Simulation summary

When tetragonal CaSi₂Zn₂ (#129) is calculated with r²SCAN, the optical absorption per unit volume of a small spherical particle in water between 400 and 700 nm is 8.6 μm²/μm³ and the optical absorption per unit volume of a small spherical particle in water between 700 and 1350 nm is 6.7 μm²/μm³.

When the cubic MnO₆Sr₂Zr(311) surface (#225) (outermost layer O (out of SrO₃), subsurface Mn, SrO₃ and Zr, from the bulk band edges) is calculated with r2SCAN+U, the surface IP is 6.2 eV.

When the rhombohedral Cd₂S₃TeZn₂(11-20) surface (#160) (8.1 Å slab) is calculated with r2SCAN+SOC (remark: doubtful: it includes the strain energy of another functional's geometry), the specific surface energy is 0.2 J m⁻².

We ran r2SCAN+U on orthorhombic U₃O₈ (triuranium octoxide) (#65) and found that its mean atomic volume is 15 Å^3/atom. Experiment gives U3O8 (C222) a volume of 15.08 Å³/atom (diffraction).

When non-crystalline Zr₀.₇₆Y₀.₂₄O₁.₈₈ is calculated with r2SCAN+rVV10 (remark: a learned potential made the glass), the specific mass is 5.38 g/cc.

We ran GGA-PBEsol on rhombohedral AsF₆K₂Tl (#146) (remark: doubtful: the cell is unstable against strain in DFT) and found that its second-order elastic constant C11 is 34.74 GPa, its second-order elastic constant C12 is 40.04 GPa, its second-order elastic constant C13 is 14.97 GPa, its second-order elastic constant C33 is 18.76 GPa and its second-order elastic constant C44 is 7.52 GPa.

When the triclinic O₂₄Sc₇V₉(10-1) surface (#1) (outermost layer O, subsurface VO, from the bulk band edges) is calculated with r2SCAN+U, the surface electron affinity χ is 3.0 eV.

We ran r²SCAN on rhombohedral Mg₂SSb (#166) and found that its mean atomic volume is 21 Å^3/atom.

We ran r²SCAN on orthorhombic Ca₃GeO (#62) and found that its Ge 4s orbital occupancy per atom is 1.7, its occupied Ge 4s band center relative to the valence band maximum is -7.74 eV, its Ge 4p orbital occupancy per atom is 4.5, its occupied Ge 4p band center relative to the valence band maximum is -1.48 eV, its O 2p orbital occupancy per atom is 5.4 and its occupied O 2p band center relative to the valence band maximum is -4.97 eV.

We ran r²SCAN on Na2Cu2Zr3S8 (C2/m) and found that its m_h* along b is 0.31 mₑ and its hole eff. mass (8° from ab-plane normal) is 0.96 mₑ.

We ran r²SCAN on monoclinic Al₂Ca₂Ge₃ (#12) and found that its E_form is -0.5 eV/atom.

We ran r²SCAN on trigonal Mo₂Ru₃V₄ (#164) and found that its molybdenum electric field gradient (V_zz) is -0.23 ×10²¹ V/m², its EFG asymmetry (Mo) is 0.00, its Mo quadrupolar coupling magnitude is 0.120 MHz and its position of the highest-frequency peak in the molybdenum NQR spectrum is 0.036 MHz.

We ran r2SCAN+U on Cu2NiTi3(PO4)6 (P1) and found that its largest local spin moment inside an integration sphere is 1.73 μ_B.

When rhombohedral LiInSe₂ (lithium indium diselenide) (#166) is calculated with r²SCAN, the computed minimum direct energy gap is 1.52 eV. As measured, LiInSe2 (orthorhombic, Pna21) has a band gap of 2.86 eV (direct).

We ran r2SCAN with HSE06 band edges on N replacing O (NO) in monoclinic Ga₄O₈Ti (#12) (Wyckoff 4i, x = 0.35, y = 0, z = 0.54, growth conditions giving the defect its lowest formation energy) and found that its defect formation energy at mid-gap is 2.24 eV.

We ran r²SCAN on tetragonal Ca₂IrSi₂ (#127) and found that its calcium electric field gradient (V_zz) is -2.48 ×10²¹ V/m², its EFG asymmetry (Ca) is 0.36, its Ca quadrupolar coupling magnitude is 2.44 MHz and its position of the highest-frequency peak in the calcium NQR spectrum is 0.517 MHz.

When orthorhombic Sr2Si (Pnma) is calculated with strained cells' levels (r2SCAN, without spin-orbit coupling), the electron deformation potential is 2.9 eV.

We ran TASK on Ga8AsN7 (P3m1) and found that its computed energy gap is 1.5 eV.

When a neutral Pd-on-Bi antisite (PdBi) in tetragonal BiPd₆Zr (#123) (supercell of 32 atoms) is calculated with r²SCAN, the density of states N(E) averaged over approximately E_F ± 0.4 eV is 0.386 states/eV per atom.

We ran r²SCAN on Bi3GaO6 (Cmc21) and found that its gallium electric field gradient (V_zz) is -8.49 ×10²¹ V/m², its EFG asymmetry (Ga) is 0.73, its Ga quadrupolar coupling magnitude is 35.1 MHz and its position of the highest-frequency peak in the gallium NQR spectrum is 19.1 MHz.

When orthorhombic gadolinium aluminate is calculated with GGA-PBEsol (remark: on the crystal relaxed again in that), the ε_inf is 4.57.

When hole carriers in rhombohedral Ba₂BiNbO₆ (#148) is calculated with r2SCAN + spin-orbit coupling, the Seebeck coefficient (1e+18 cm⁻³ doping, 900 K) is 663 uV/K, the Seebeck coefficient (1e+19 cm⁻³ doping, 900 K) is 465 uV/K, the Seebeck coefficient (1e+20 cm⁻³ doping, 900 K) is 273 uV/K and the Seebeck coefficient (1e+21 cm⁻³ doping, 900 K) is 115 uV/K.

When tetragonal B₂Ru₅W₂Zn (#127) is calculated with r²SCAN, the boron electric field gradient (V_zz) is 0.37 ×10²¹ V/m², the EFG asymmetry (B) is 0.56, the B quadrupolar coupling magnitude is 0.367 MHz and the position of the highest-frequency peak in the boron NQR spectrum is 0.193 MHz.

We ran r²SCAN on hexagonal NdZn₅ (#191) and found that its real dielectric function ε_1(633 nm) is 5.4 and its imaginary part of the dielectric constant at a wavelength of 633 nm is 25.